YPO4 (xenotime, I41/amd, 24 atoms per cell) | measured | unit cell volume 285.4 Å³
HgC2N4H4Cl2 (P21/c, 52 atoms per cell, 298 K, diffraction) | measured | unit cell volume 742.1 Å³
K2PtCl6 (Fm-3m, 36 atoms per cell, 120 K, diffraction) | measured | unit cell volume 908.8 Å³
HoZn (CsCl type, Pm-3m, 2 atoms per cell) | measured | unit cell volume 44.63 Å³
AgN(CN)2 (P3121, 18 atoms per cell, single crystal, X-ray diffraction) | measured | unit cell volume 256.8 Å³
C7H10NO5 (P-1, Z = 2, 298 K, diffraction) | measured | unit cell volume 418.1 Å³
ZrSiRu (P-62m, 9 atoms per cell, diffraction) | measured | unit cell volume 142.1 Å³
TiSe (NiAs type, P63/mmc, Z = 2) | measured | unit cell volume 68.23 Å³
LiCrS2 (P-3m1, Z = 1) | measured | unit cell volume 62.73 Å³
NaMgH2C3O7 (P21/c, Z = 4, 290 K, diffraction) | measured | unit cell volume 633.2 Å³
Na2Fe2S2O (I4/mmm, Z = 2, synchrotron X-ray and neutron powder diffraction) | measured | unit cell volume 228.9 Å³
K4Cu4Cl10O (C2/c, Z = 4, diffraction) | measured | unit cell volume 1893 Å³
CeClO (P4/nmm, 6 atoms per cell) | measured | unit cell volume 113.7 Å³
SbIrC2O2F6 (P-4n2, 96 atoms per cell, 203 K, diffraction) | measured | unit cell volume 1574 Å³
FeCr2S4 (spinel, Fd-3m, Z = 8) | measured | unit cell volume 991 Å³
K2S (C1, Fm-3m, 12 atoms per cell) | measured | unit cell volume 404.1 Å³
Am (P63/mmc, 4 atoms per cell, diffraction) | measured | unit cell volume 117.6 Å³
BeO (P63mc, 4 atoms per cell, diffraction) | measured | unit cell volume 27.61 Å³
CoS (NiAs type (B8), P63/mmc, Z = 2) | measured | unit cell volume 51.65 Å³
CeAl3 (hexagonal, Mg3Cd type, P63/mmc, 8 atoms per cell) | measured | unit cell volume 170.8 Å³
Nb5Ga3 (I4/mcm, Z = 4, diffraction) | measured | unit cell volume 536.9 Å³
La3InN (Pm-3m, 5 atoms per cell, single crystal, single-crystal diffraction) | measured | unit cell volume 132.8 Å³
Mg12Nd (β, tetragonal, I4/mmm, 26 atoms per cell, precipitate in Mg alloy) | measured | unit cell volume 625.9 Å³
Ar (cubic close packed, Fm-3m, 4 atoms per cell, 40 K) | measured | unit cell volume 152.7 Å³
Ti (α, hcp, P63/mmc, 2 atoms per cell, commercially pure) | measured | unit cell volume 35.3 Å³
K2CO3 (α, P63/mmc, 12 atoms per cell, 823 K) | measured | unit cell volume 205.7 Å³
UO3 (δ, Pm-3m, Z = 1) | measured | unit cell volume 71.27 Å³
UO (Fm-3m, 8 atoms per cell, diffraction) | measured | unit cell volume 119.1 Å³
C5H4ON4ICl (P21/c, 64 atoms per cell, 125 K, diffraction) | measured | unit cell volume 818.2 Å³
Na (cubic, Im-3m, 2 atoms per cell) | measured | unit cell volume 78.95 Å³
SrEr2O4 (orthorhombic Pnam, Pnma, 28 atoms per cell, 298 K, Pnam setting, synchrotron X-ray powder diffraction) | measured | unit cell volume 403.8 Å³
NaNdSe2 (α-NaFeO2 type, R-3m, Z = 3, hexagonal axes) | measured | unit cell volume 325.7 Å³